Computed values

crystal  space group  system  experimental value  theory  remark  result
silver monoxide (AgO)  #131  -  AgO (C2/c): volume 13.33 Å³/atom (diffraction)  SCAN+rVV10  -  volume 14.3 Å³ per atom
tricobalt tetraselenide (Co3Se4)  #162  (2-1-11) facet  -  r²SCAN  -  work function 5.30 eV
TiNb3O6  #148  -  -  r²SCAN  -  Fröhlich coupling α of the electrons 1.61; binding of the electrons' large polaron 108.8 meV; Fröhlich coupling α of the holes 1.77; binding of the holes' large polaron 120.2 meV; electronic permittivity behind the polarons 9.39; static permittivity behind the polarons 22.3
TlAcO3  #11  -  -  r2SCAN shifted to the HSE06 gap  -  refractive index at long wavelengths 2.02; electronic permittivity 4.10; refractive index at 589 nm 2.12; birefringence at long wavelengths 0.114; birefringence at 589 nm 0.115; onset of direct absorption at 1 per μm 2.86 eV
CaLaGa2  #123  -  -  r²SCAN  -  states at the Fermi level per eV per atom of its element (Ca 3d) 0.34; states at the Fermi level per eV per atom of its element (La 5d) 0.79; states at the Fermi level per eV per atom of its element (La 4f) 0.12; states at the Fermi level per eV per atom of its element (Ga 4s) 0.042; states at the Fermi level per eV per atom of its element (Ga 4p) 0.48
Ni2PtAl  #123  -  -  r²SCAN  -  absorption of a small sphere in water (400 to 700 nm) 14 μm²/μm³; absorption of a small sphere in water (700 to 1350 nm) 3.2 μm²/μm³
SrAgCrSe3  #11  -  -  r²SCAN  -  bulk modulus 54 GPa
Bi2SeS2  #166  temperature: 900, bands: hse06, carriers: holes, doping: 19  -  perturbation theory (r2SCAN)  -  electronic permittivity, as AMSET was given it 12.9
ordered Hf0.5Zr0.5AgGe2  #99  -  -  r²SCAN  -  resistivity times mean free path along worst axis 22.0 ×10⁻¹⁶ Ω m²
MnCrSe4  P2/m  -  -  r2SCAN+rVV10  -  field gradient Vzz (Mn) 0.36 ×10²¹ V/m²; field gradient's asymmetry (Mn) 0.65; quadrupole coupling size (Mn) 2.91 MHz; highest NQR line (Mn) 0.815 MHz; field gradient Vzz (Cr) -0.23 ×10²¹ V/m²; field gradient's asymmetry (Cr) 0.62
Cr4ZrN5  P63/mmc  (0001) surface  -  r²SCAN  -  surface energy 3.10 J/m²
CuCdAlTe3  Cm  V on Cu's site  -  r2SCAN+rVV10 with HSE06 band edges  -  unpaired electrons (charge +1) 3; unpaired electrons (charge 0) 4
Y3In2N5  #71  -  -  GGA-PBEsol  -  formation energy -1.02 eV per atom
BiCu6S6  #8  -  -  r²SCAN  -  computed band gap 0.00 eV
glassy Hf0.77Ti0.12Si0.11O2  -  -  -  r2SCAN+rVV10  a learned potential made the glass; this method failed its lab check; its conductivities tend to be low  Allen-Feldman thermal conductivity (600 K) 0.954 W/(m K)
Ti6C5  #12  (131) facet  -  RPBE  -  adsorption energy of H by RPBE -0.992 eV
RhCu7  #225  -  -  r²SCAN  -  absorption of a small sphere in water (400 to 700 nm) 18 μm²/μm³; absorption of a small sphere in water (700 to 1350 nm) 3.4 μm²/μm³
orthorhombic Hf3AlN(010)/tetragonal Ca4As2O(001)  -  -  -  r2SCAN+rVV10  -  shortest distance across 2.77 Å; interface dipole 2.05 eV
Au8Zn2In  #12  -  -  r²SCAN  -  density 15.91 g/cm³; mean distance to the nearest neighbour 2.716 Å; β of the conventional cell 108.4 °
CoPd2Pt5  #139  -  -  GGA-PBEsol  -  plasma energy (carriers by spin, each) 2.4 eV; states at Fermi level (carriers by spin, each) 0.81 per eV per atom; electron phonon coupling lambda (carriers by spin, each) 0.34; transport electron phonon coupling (carriers by spin, each) 0.36
LiEu2Ga7  #115  -  -  PBE+U  -  volume 21.2 Å³ per atom
AgZn6Al  P4/mmm  -  -  r²SCAN  -  plasma frequency 8.24 eV; rms Fermi velocity 11.7 ×10⁵ m/s; resistivity times mean free path 8.93 ×10⁻¹⁶ Ω m²; lowest plasma frequency 7.91 eV; highest plasma frequency 8.87 eV; resistivity times mean free path along best axis 7.99 ×10⁻¹⁶ Ω m²
ordered Cs2Li2CuGaSe2.5S1.5  #5  -  -  r²SCAN  -  electronic permittivity by r2SCAN 4.53
PmGdO2I2  #99  -  -  r2SCAN+rVV10  -  mean electron effective mass 46.00 electron masses
SrSi7P10  #1  at 600 K  -  r²SCAN  -  frequency below which heat is carried (50%) 90 cm-1; frequency below which heat is carried (90%) 305 cm-1
barium trifluoromethanesulfonate (BaC2S2O6F6)  #15  electrons in the conduction band  -  HSE06 with spin–orbit coupling  -  Seebeck coefficient at 600 K (doping 1e+18 per cm³) -726 μV/K; Seebeck coefficient at 600 K (doping 1e+19 per cm³) -528 μV/K; Seebeck coefficient at 600 K (doping 1e+20 per cm³) -330 μV/K; Seebeck coefficient at 600 K (doping 1e+21 per cm³) -137 μV/K
Sr3Ti2O5F4  #139  electrons in the conduction band  -  HSE06 with spin–orbit coupling  -  Seebeck coefficient at 900 K (doping 1e+18 per cm³) -686 μV/K; Seebeck coefficient at 900 K (doping 1e+19 per cm³) -489 μV/K; Seebeck coefficient at 900 K (doping 1e+20 per cm³) -300 μV/K; Seebeck coefficient at 900 K (doping 1e+21 per cm³) -161 μV/K
La2RhCuC  #123  -  -  vdW-DF2  -  lowest optical phonon at the zone centre (negative if imaginary) 54.75 cm⁻¹
C8H12Br2Se  #15  -  -  r2SCAN+rVV10  -  elastic constant (C44) 4.9 GPa; elastic constant (C55) 5.5 GPa; elastic constant (C66) 9.8 GPa; elastic constant (C15) 2.0 GPa; elastic constant (C25) -0.1 GPa; elastic constant (C35) -0.8 GPa
Zr4InSbN2  P-6m2  -  -  r²SCAN  -  interband ε2 (3 eV) 13; interband ε2 (5 eV) 7.1
C4H8N2NiO6  #14  -  -  r2SCAN+U+rVV10  -  computed band gap 4.39 eV
Cu3Al5  #10  -  -  GGA-PBEsol  -  density of states within about 0.2 eV of the Fermi level 0.291 states/eV per atom